Computed values

wurtzite CuH by revTPSS → volume 8 Å³/atom; vs lab value: volume 8.36 Å³/atom (diffraction)
monoclinic NbS<sub>2</sub> [Cm, #8] by optPBE-vdW → volume 20 Å³/atom
cubic SnCuFeTi [F-43m, #216] by r2SCAN → volume 15 Å³/atom
hexagonal ZrBaSe<sub>2</sub> [P6<sub>3</sub>/mmc, #194] by SevenNet-l3i5 (machine-learned potential) → volume 27 Å³/atom
rhombohedral Al<sub>4</sub>PtCoRh<sub>2</sub> [R-3m, #166], -1% biaxial strain in the (0001) plane by MACE-MPA-0 (machine-learned potential) → volume 13 Å³/atom
CoCuSn4 [P4/mmm] by LDA → volume 20 Å³/atom
tetragonal TiZr<sub>8</sub> [I4/mmm, #139] by r2SCAN → volume 23 Å³/atom
orthorhombic Ca<sub>2</sub>GeO<sub>4</sub> [Ama2, #40] by r2SCAN → volume 13 Å³/atom; vs lab value: Ca2GeO4 (Pnma): volume 14.46 Å³/atom (295 K, diffraction)
Ti4TaAg3 [P4/mmm] by r²SCAN+rVV10 → volume 17 Å³/atom
tetragonal Sn<sub>2</sub>InPd<sub>9</sub> [P4/mmm, #123] by r2SCAN → volume 16 Å³/atom
rhombohedral UB<sub>2</sub>C [R-3m, #166] by r2SCAN (remark: doubtful) → volume 11 Å³/atom
Sr2LaTi2O7 [Cm] by r²SCAN+U → volume 13 Å³/atom
monoclinic FeMgCuO<sub>3</sub> [C2/m, #12] by r²SCAN+U → volume 11 Å³/atom
tetragonal In<sub>2</sub>Cu<sub>9</sub>Ge [P4/mmm, #123] by r²SCAN+SOC → volume 13 Å³/atom
monoclinic Nd<sub>2</sub>Br<sub>3</sub> [C2/m, #12] by r²SCAN+rVV10 → volume 32 Å³/atom
orthorhombic ordered Ba<sub>0.5</sub>Sr<sub>0.5</sub>Ag [Amm2, #38] by r2SCAN → volume 34 Å³/atom
hexagonal Mo<sub>3</sub>RbSe<sub>3</sub> [P6<sub>3</sub>/m, #176] by r2SCAN → volume 25 Å³/atom
monoclinic RuMoCa<sub>2</sub>O<sub>6</sub> [C2/m, #12] by PET-OMat-S (machine-learned potential) (remark: doubtful: it relaxed to a cell whose proportions differ from the given one's by over 8%) → volume 12 Å³/atom
AcTe3 [P21/m] by r²SCAN+rVV10 → volume 39 Å³/atom
Mg3HgS4 [P-43m], -2.25% uniaxial strain along [001] by r2SCAN → volume 23 Å³/atom
tetragonal CuAu<sub>3</sub>Cl<sub>4</sub> [I-42m, #121] by mBEEF → volume 25 Å³/atom
rhombohedral AlInMnS<sub>4</sub> [R3m, #160] by r²SCAN+rVV10 → volume 22 Å³/atom
monoclinic PuAgRbCl<sub>5</sub> [C2/c, #15] by r²SCAN+rVV10 → volume 31 Å³/atom
tetragonal ordered Hg<sub>0.5</sub>Cd<sub>0.5</sub>I<sub>2</sub> [I-4, #82] by LDA → volume 37 Å³/atom
AlPSe4 [P-42c] by r²SCAN+rVV10 → volume 28 Å³/atom
thiourea (CH<sub>4</sub>N<sub>2</sub>S) [Pnma, #62], at 6 GPa by r²SCAN+D4 → volume 8 Å³/atom; vs lab value: CH4N2S (Pnma) at ambient pressure: volume 11.27 Å³/atom (diffraction)
rhombohedral Ni<sub>9</sub>LuLa<sub>2</sub> [R-3m, #166] by SevenNet-0 (machine-learned potential) → volume 15 Å³/atom
PrScO3 [Pnma] by r²SCAN0 → volume 13 Å³/atom; vs lab value: volume 13.01 Å³/atom (298 K, diffraction)
tetragonal Pd<sub>4</sub>Ti [I4/m, #87] by PBEsol → volume 15 Å³/atom
cubic PaYBa<sub>2</sub>O<sub>6</sub> [Fm-3m, #225] by r2SCAN → volume 17 Å³/atom
Al2Se3 [Cc] by r2SCAN → volume 25 Å³/atom; vs lab value: volume 24.63 Å³/atom (diffraction)
tetragonal ZnSiO<sub>3</sub> [I-4m2, #119] by r2SCAN → volume 15 Å³/atom; vs lab value: ZnSiO3 (C2/c): volume 11.05 Å³/atom (diffraction)